Computed values

Crystal & Symmetry & Case & measured & Functional & Remark & Result \\
\hline
STeW & R3m & at 2 GPa & - & LDA & - & m$_{h}$* (harmonic average over directions) 0.741 m_e \\
BBe$_{9}$Ni$_{2}$ & R3m & - & - & r²SCAN & - & elastic shear modulus 174 GPa; Young's modulus E 384 GPa \\
BaFMnP & P4/nmm & - & - & r²SCAN & - & total magnetic moment per atom 0.00 Bohr magnetons per atom \\
InP$_{2}$Rb$_{3}$ & Ibam & - & - & r²SCAN & - & mass per unit volume 3.46 g/cm3; energy relative to competing phases -58 meV atom⁻¹; E$_{coh}$ 2.40 eV atom⁻¹ \\
AgF$_{6}$InNa$_{2}$ & R3 & - & - & HSE06 & - & calculated electronic band gap 4.53 eV \\
wurtzite InN & P6$_{3}$mc & -2.4% biaxial strain in the (0001) plane & unstrained InN (P63mc): volume 15.39 Å³/atom (diffraction) & GFN1-xTB (tight binding) & - & average volume per atom 16.9 A^3/atom \\
AlB2-type B$_{2}$Sc & P6/mmm & - & - & r²SCAN & - & DOS within ~0.2 eV of E$_{F}$ 0.281 states/eV per atom; average Fermi velocity 6.316 10⁵ m/s \\
AuIn$_{2}$ & Fm$\bar{3}$m & - & - & PBE & without LO-TO splitting & highest phonon wavenumber at q = 0 (without LO–TO splitting) 107 cm⁻¹ \\
Cl$_{4}$Cs$_{2}$Ge & Pnma & - & - & r2SCAN+rVV10 & - & formation energy from the elements -1.79 eV atom⁻¹ \\
LaOs$_{2}$Si$_{2}$ & I4/mmm & - & - & PBEsol & without LO-TO splitting & highest phonon wavenumber at q = 0 (without LO–TO splitting) 400 cm⁻¹ \\
AsKZn & P6$_{3}$/mmc & - & volume 26.43 Å³/atom (diffraction) & PBEsol & - & average volume per atom 25.8 A^3/atom \\
HfIr$_{3}$ & P6$_{3}$/mmc & - & - & r²SCAN & - & mass per unit volume 20.42 g/cm3; energy relative to competing phases 41 meV atom⁻¹; E$_{coh}$ 7.74 eV atom⁻¹; DOS at the Fermi level 0.68 per eV per atom \\
Li$_{2}$MgS$_{4}$Sn & I$\bar{4}$ & - & - & HSE06 with spin-orbit coupling & - & calculated electronic band gap 3.60 eV \\
ZrOs & Pm-3m & - & - & rev-vdW-DF2 & - & DOS within ~0.2 eV of E$_{F}$ 0.245 states/eV per atom \\
YbOs2Si2 & I4/mmm & - & - & r²SCAN & - & mass per unit volume 12.18 g/cm3; energy relative to competing phases -89 meV atom⁻¹; E$_{coh}$ 6.20 eV atom⁻¹; DOS at the Fermi level 1.04 per eV per atom \\
TlPb6S7 & R-3 & - & - & isotropic Eliashberg theory in r2SCAN & - & r2SCAN superconducting transition temperature from isotropic Eliashberg theory 6.3 K \\